First-principles data

Calculations on cubic MgLuScIn in F-43m with AM05 yield a density of states N(E) averaged over approximately EF ± 0.2 eV of 0.751 states/eV per atom and a Fermi velocity averaged over the Fermi surface of 3.030 10⁵ m/s. Calculations on monoclinic TiNiCu2 in P21/m (biaxial ε∥ = -1%, (001) plane) with HSE yield a density of states N(E) averaged over approximately EF ± 0.2 eV of 0.320 states/eV per atom, an E(ε) − E(0) of 2.152 meV/atom and a half-trace of the in-plane stress tensor (compression negative) of -2.625 GPa. With GGA-PBEsol, we obtain for tetragonal ScNb4Fe5 in P4/mmm (+2.4% [100] uniaxial strain) a density of states N(E) averaged over approximately EF ± 0.2 eV of 0.832 states/eV per atom, a spin polarisation near the Fermi level of 62.26 %, a largest atomic spin magnetic moment of 1.157 Bohr magnetons, an E(ε) − E(0) of 4.499 meV/atom and a uniaxial stress (tension positive) of 4.743 GPa. With PBEsol+D3(BJ), we obtain for cubic SrAlF6 in Fm-3m (biaxial ε∥ = +3.6%, (001) plane) a density of states N(E) averaged over approximately EF ± 0.2 eV of 1.719 states/eV per atom, an E(ε) − E(0) of 16.22 meV/atom and a half-trace of the in-plane stress tensor (compression negative) of 3.826 GPa. With r²SCAN, we obtain for tetragonal YScCu in I4mm (same cell size and shape as YScAg) a density of states N(E) averaged over approximately EF ± 0.2 eV of 1.024 states/eV per atom, a Fermi velocity averaged over the Fermi surface of 2.314 10⁵ m/s, a largest atomic spin magnetic moment of 0.000 Bohr magnetons, an intraband plasma frequency ωp (isotropic average) of 2.779 eV, a free-carrier plasma energy in the ab plane of 2.909 eV and a ⟨ρλ⟩ (orientational average) of 19.89 10⁻¹⁶ Ω m². Calculations on rhombohedral ordered YTe0.5Se0.5 in R3m (+1.5% [11-20] uniaxial strain) with LDA yield a density of states N(E) averaged over approximately EF ± 0.2 eV of 0.208 states/eV per atom. With AM05, we obtain for hexagonal MgAu2Ga in P63/mmc a density of states N(E) averaged over approximately EF ± 0.2 eV of 0.219 states/eV per atom. With rev-vdW-DF2, we obtain for cubic ScHfIr2 in Fm-3m a density of states N(E) averaged over approximately EF ± 0.2 eV of 0.788 states/eV per atom and a Fermi velocity averaged over the Fermi surface of 4.955 10⁵ m/s. With WC, we obtain for the (110) tetragonal MoIr2Al surface in P4/mmm (film thickness 4.0 Å) a density of states N(E) averaged over approximately EF ± 0.2 eV of 0.954 states/eV per atom. Calculations on cubic MnFeGa2 in Fm-3m (same cell size and shape as MnFeAl2) with WC yield a density of states N(E) averaged over approximately EF ± 0.2 eV of 1.127 states/eV per atom, a Fermi velocity averaged over the Fermi surface of 1.954 10⁵ m/s, a spin polarisation near the Fermi level of -60.71 % and a largest atomic spin magnetic moment of 2.421 Bohr magnetons. In the lab, MnRhAs (P-62m) shows an ordered moment of 3.55 μB (for Mn, roughly, at 6 K, by neutron diffraction). Calculations on hexagonal MnRhAs in P-62m (120-degree spin ordering) with AM05 yield a density of states N(E) averaged over approximately EF ± 0.2 eV of 0.923 states/eV per atom, a largest atomic spin magnetic moment of 3.250 Bohr magnetons and an energy relative to the ferromagnetically initialized state of 200.3 meV per Mn atom. With SCAN, we obtain for hexagonal Pt2B in P63/mmc a density of states N(E) averaged over approximately EF ± 0.2 eV of 0.542 states/eV per atom. Calculations on rhombohedral Zr2VAl3 in R-3m (-2.4% [0001] uniaxial strain) with HSE12s yield a density of states N(E) averaged over approximately EF ± 0.2 eV of 0.397 states/eV per atom, a spin polarisation near the Fermi level of 27.28 % and a largest atomic spin magnetic moment of 2.242 Bohr magnetons. Calculations on orthorhombic V3Ru in Immm (same cell size and shape as Nb3Ru) with MS-PBEl yield a density of states N(E) averaged over approximately EF ± 0.2 eV of 0.845 states/eV per atom and a Fermi velocity averaged over the Fermi surface of 3.229 10⁵ m/s. Calculations on orthorhombic LaYMn2Rh2P4 in C222 with rev-vdW-DF2 yield a density of states N(E) averaged over approximately EF ± 0.2 eV of 0.478 states/eV per atom. Calculations on SrZn4Si3 in P4/mmm (on the lattice of CaZn4Si3) with r2SCAN+SOC yield a density of states N(E) averaged over approximately EF ± 0.2 eV of 0.185 states/eV per atom. Calculations on Zr2C in P-3m1 with HSEsol yield a density of states N(E) averaged over approximately EF ± 0.2 eV of 0.396 states/eV per atom and a Fermi velocity averaged over the Fermi surface of 4.317 10⁵ m/s. With rev-vdW-DF2, we obtain for monoclinic TaV2N in C2/m a density of states N(E) averaged over approximately EF ± 0.2 eV of 0.605 states/eV per atom and a Fermi velocity averaged over the Fermi surface of 3.106 10⁵ m/s. Calculations on rhombohedral Ga3Al2PSb4 in R3m (-3.6% [11-20] uniaxial strain) with HSE yield a density of states N(E) averaged over approximately EF ± 0.2 eV of 0.013 states/eV per atom. With optB86b-vdW, we obtain for SiMnSe4 in C2/m (+1% biaxial strain in the (100) plane) a density of states N(E) averaged over approximately EF ± 0.2 eV of 0.243 states/eV per atom, a spin polarisation near the Fermi level of -17.98 % and a largest atomic spin magnetic moment of 2.885 Bohr magnetons. Calculations on orthorhombic ordered PdGe0.5Si0.5 in Pmc21 with r2SCAN+rVV10 yield a density of states N(E) averaged over approximately EF ± 0.2 eV of 0.227 states/eV per atom. Calculations on tetragonal YZn2Ga2 in I4/mmm (P = 4.5 GPa) with HSE yield a density of states N(E) averaged over approximately EF ± 0.2 eV of 0.153 states/eV per atom. Calculations on cubic ZrIrCoAl in F-43m with HSE yield a density of states N(E) averaged over approximately EF ± 0.2 eV of 0.207 states/eV per atom, a spin polarisation near the Fermi level of 100 % and a largest atomic spin magnetic moment of 1.611 Bohr magnetons. With r2SCAN+SOC, we obtain for rhombohedral CrRh in R-3m (remark: not the ground state; doubtful) a density of states N(E) averaged over approximately EF ± 0.2 eV of 1.127 states/eV per atom and a relative energy E_rel (reference: Pmma structure) of 138.4 meV/atom.